CrTiAsO6 [P-31c, trigonal] by r2SCAN+U → elastic constant (C11) 412 GPa, elastic constant (C12) 167 GPa, elastic constant (C13) 126 GPa, elastic constant (C33) 281 GPa, elastic constant (C44) 130 GPa, elastic constant (C15) 12.0 GPa
CsPrCdTe3 [Cmcm] by r2SCAN+rVV10 → elastic constant (C44) 5.6 GPa, elastic constant (C55) 16.8 GPa, elastic constant (C66) 15.0 GPa
ordered Rb1.5K0.5CuSb [Pm, monoclinic] by r2SCAN+rVV10 → electrons per atom (filled shells, Sb 5s) 1.7, band centre from the valence band top (filled shells, Sb 5s) -8.35 eV, electrons per atom (filled shells, Sb 5p) 4.6, band centre from the valence band top (filled shells, Sb 5p) -1.31 eV
Mg3Mn2O8 [Cmce, orthorhombic] by r2SCAN+U → elastic constant (C11) 205 GPa, elastic constant (C12) 71.4 GPa, elastic constant (C13) 72.7 GPa, elastic constant (C22) 231 GPa, elastic constant (C23) 81.5 GPa, elastic constant (C33) 209 GPa
BaYbCu2P2 [P-3m1] by DFT-r2SCAN → formation energy -0.97 eV/atom
ordered Mg0.5Cd0.5SiP2 [I-4, tetragonal], substitutional cobalt impurity at the magnesium site by r2SCAN with HSE06 band edges → unpaired electrons (charge +1) 2, unpaired electrons (charge 0) 3, unpaired electrons (charge -1) 2
Mn2IrPd2 [Cmmm] by DFT-r2SCAN → calculated band gap 0.00 eV
V3GaC [Cmcm] by DFT-r2SCAN → mean Bader basin volume (V) 10.5 Å³, mean Bader basin volume (Ga) 17.7 Å³, mean Bader basin volume (C) 10.8 Å³
orthorhombic zinc silicon nitride (010) on orthorhombic distrontium silicide (100) by r2SCAN+rVV10 → work of separation 1.79 J/m², shortest distance across 2.18 Å, interface dipole 2.63 eV
LaGeSbO6 [P312], at 600 K by DFT-r2SCAN → lattice thermal conductivity within one 100 nm grain (a) 4.1 W/(m K), lattice thermal conductivity within one 100 nm grain (b) 4.1 W/(m K), lattice thermal conductivity within one 100 nm grain (c) 2.9 W/(m K)
MnHfO3 [R-3], at 600 K by r2SCAN+U → frequency below which heat is carried in 100 nm grains (50%) 67 cm-1, frequency below which heat is carried in 100 nm grains (90%) 219 cm-1
Ca3LaCo8P8 [P4/mmm, tetragonal] by DFT-r2SCAN → mean Bader charge (Ca) 1.38 e, mean Bader charge (La) 1.55 e, mean Bader charge (Co) 0.06 e, mean Bader charge (P) -0.78 e
Ni-P-Ta-W metallic glass (23 at.% P, 17 at.% Ta and 5 at.% W, balance Ni) by DFT-r2SCAN (remark: a learned potential made the glass) → harmonic heat capacity (100 K) 0.171 J/(g K), harmonic heat capacity (150 K) 0.226 J/(g K), harmonic heat capacity (200 K) 0.257 J/(g K), harmonic heat capacity (250 K) 0.274 J/(g K), harmonic heat capacity (300 K) 0.285 J/(g K), harmonic heat capacity (400 K) 0.297 J/(g K)
Ca2GeN2 [Cmce] by DFT-r2SCAN → field gradient Vzz (Ge) 18.0 ×10²¹ V/m², field gradient's asymmetry (Ge) 0.33, quadrupole coupling size (Ge) 85.3 MHz, highest NQR line (Ge) 14.1 MHz
C13H9BrN4 [Cc, monoclinic] by r2SCAN+rVV10 shifted to the HSE06 gap → refractive index at long wavelengths 1.87, electronic permittivity 3.50, refractive index at 589 nm 1.95, birefringence at long wavelengths 0.629, birefringence at 589 nm 0.752, Abbe number 14
K4AgCl6 [P4/mnc] by r2SCAN+rVV10 → mean electron effective mass 1.80 m_e
Mg3RuIr2Sn3 [P-62m, hexagonal] by DFT-r2SCAN → reflectance (450 nm) 39 %, reflectance (550 nm) 50 %, reflectance (633 nm) 51 %, reflectance (650 nm) 53 %
monoclinic gadolinium molybdate by DFT-r2SCAN → highest phonon frequency 956 cm-1, highest longitudinal phonon frequency at gamma 956 cm-1, mean phonon frequency 378 cm-1, Debye temperature of the mean phonon frequency 724 K, widest phonon gap 192 cm-1, zero point energy 70.2 meV/atom
GaTaVO6 [P42nm] by r2SCAN+U shifted to the HSE06 gap → refractive index at 589 nm (across c) 2.32, refractive index at 589 nm (along c) 2.36
phosphorus oxybromide [Pnma, orthorhombic] by r2SCAN+rVV10 shifted to the HSE06 gap → onset of direct absorption at 1 per μm 4.68 eV, calculated onset above band gap 0.29 eV, onset of direct absorption at 10 per μm 5.09 eV, direct absorption at 589 nm 0.00 per μm, efficiency of an ideal solar cell 0.5 μm thick by direct absorption 0.0 %
yttrium nitride [P6_3/mmc, hexagonal] by DFT-r2SCAN → electron Frohlich coupling 1.11, electron polaron binding 70 meV, electron polaron mass 0.47 m_e, hole Frohlich coupling 1.22, hole polaron binding 78 meV, hole polaron mass 0.55 m_e
Sr6Te2S3Se [C2, monoclinic] by DFT (LDA) (remark: doubtful: it includes the strain energy of another functional's geometry) → formation energy -2.04 eV/atom
Sr3Zn2In2Ge4 [P-3m1] by DFT-r2SCAN → elastic constant (C11) 119 GPa, elastic constant (C12) 26.3 GPa, elastic constant (C13) 24.2 GPa, elastic constant (C33) 73.4 GPa, elastic constant (C44) 29.4 GPa, elastic constant (C14) -1.5 GPa
KH [Fm-3m] by DFT-r2SCAN → bulk modulus 15 GPa; vs experiment: bulk modulus 15.6 GPa (powder, high-pressure X-ray diffraction)
Nb6VAu [Cmmm, orthorhombic] by DFT-r2SCAN (remark: metallic, and in good metals electrons carry most of the heat) → bulk over shear modulus 3.68, longitudinal sound speed 4.99 km/s, transverse sound speed 2.23 km/s, mean sound speed 2.51 km/s, Debye temperature 289 K, minimum lattice thermal conductivity 0.79 W/(m K)
ScMgIr [P-62m, hexagonal] by DFT-r2SCAN → mean Bader charge (Sc) 1.59 e, mean Bader charge (Mg) 1.51 e, mean Bader charge (Ir) -3.10 e
chromium(III) oxychloride [Pmmn, orthorhombic] by r2SCAN+U+rVV10 → mean electron effective mass 1.90 m_e
La2FePtO6 [P-1] by r2SCAN+U → electron density of states mass 2.7 m_e, effective density of conduction states at 300 K 1.1e+20 per cm³, distance to the next conduction band of its spin 0.26 eV, hole mass 5.6 m_e, hole density of states mass 6.8 m_e, effective density of valence states at 300 K 4.4e+20 per cm³
Hf3Ta5N8 [Amm2, orthorhombic] by DFT-PBEsol → elastic Debye temperature 539.8 K
Li2PdAl [F-43m, cubic] by DFT-r2SCAN → electron-phonon coupling constant λ 0.383, electrons' mean free path at 300 K 11.52 nm
K2Np3TiO12 [R-3m, rhombohedral] by DFT-r2SCAN → formation energy -2.91 eV/atom
Sn2MoO6 [P4_2/mnm, tetragonal] by Boltzmann equation in r2SCAN (remark: without scattering by spins) → ratio of the best direction's lattice thermal conductivity to the worst's at 300 K by the Boltzmann equation in r2SCAN 1.10, lattice thermal conductivity in its worst direction at 300 K by the Boltzmann equation in r2SCAN 15.15 W/(m K), mean lattice thermal conductivity at 300 K by the Boltzmann equation in r2SCAN 16.13 W/(m K)